Calculated properties

* ferroelectric orthorhombic HfO$_2$(110)/cubic BaSnO$_3$(110) interface: r2SCAN+rVV10 with HSE06 band edges VBM of HfO$_2$ relative to BaSnO$_3$ -0.13 eV, CBM of HfO$_2$ relative to BaSnO$_3$ 3.33 eV
* C$_{16}$H$_{13}$NO$_3$S (P$\bar{1}$, triclinic): r2SCAN+rVV10 mean C Bader volume 10.4 Å³, mean H Bader volume 6.2 Å³, mean O Bader volume 17.3 Å³, mean N Bader volume 15.7 Å³, mean S Bader volume 5.8 Å³
* LiNO3 (R-3c), (10-11) surface, ending in half a plane of LiO2 over NO: r²SCAN γ$_{surf}$ 0.4 J/m^2
* Ir$_3$Sn$_7$ (Im$\bar{3}$m, cubic): r²SCAN average volume per atom 21 A^3/atom [experiment: volume = 20.45 Å³/atom (diffraction)]
* UBa2Cs2S6 (#12), T = 600 K: r2SCAN+rVV10 median mean free path of heat-carrying phonons 5.5 nm, κ-weighted median phonon speed 1.5 km s⁻¹, median heat-carrier lifetime 3.6 ps
* V$_4$N (Pm$\bar{3}$m, cubic), +0.5% biaxial strain in the (110) plane: HSE average volume per atom 11 A^3/atom
* ordered Ga$_{1.5}$Al$_{0.5}$NP (Cm, monoclinic): AM05 (remark: doubtful: the gap is so narrow that the bands may be crossed or inverted) calculated energy band gap 0.1 eV
* ZrAu$_8$ (I4/mmm, tetragonal): r²SCAN reflectivity (450 nm) 49 %, reflectivity (550 nm) 39 %, reflectivity (633 nm) 61 %, reflectivity (650 nm) 65 %
* C$_{22}$H$_{16}$F$_6$O$_2$S$_2$ (P$\bar{1}$, triclinic): HSE calculated energy band gap 3.1 eV
* Hf$_2$Cu$_2$Sn (P4/mbm, tetragonal): r²SCAN average interband contribution to Im(ε) in the 800–2500 nm range 35
* Ba2Zr6BCl17 (I4/m): r2SCAN+rVV10 B NQCC (absolute value) 0.050 MHz, highest ν$_{NQR}$(B) 0.025 MHz
* Mn$_4$AlGe (Pmc2$_1$, orthorhombic): r²SCAN V$_{zz}$ at the Al nucleus 1.66 ×10²¹ V/m², (V$_{xx}$ − V$_{yy}$)/V$_{zz}$ at the Al site 0.85, Al NQCC (absolute value) 5.90 MHz, highest ν$_{NQR}$(Al) 1.60 MHz, V$_{zz}$ at the Ge nucleus -2.68 ×10²¹ V/m², (V$_{xx}$ − V$_{yy}$)/V$_{zz}$ at the Ge site 0.27
* CaInI$_3$ (Cmcm, orthorhombic): r2SCAN+U, scaled to measurement E$_{em}$(Mn²⁺) from r²SCAN+U 2.00 eV
* BaCrThN$_4$ (P2$_1$/m, monoclinic): HSE calculated energy band gap 2.7 eV
* scheelite-type LuVO$_4$ (I4$_1$/a, tetragonal), vanadium self-interstitial: r2SCAN with HSE06 band edges emission FWHM at 300 K for hole capture in charge state +2 0.51 eV
* SrCd$_3$O$_4$(010) slab (Cmmm, orthorhombic): r²SCAN γ$_{surf}$ 0.7 J/m^2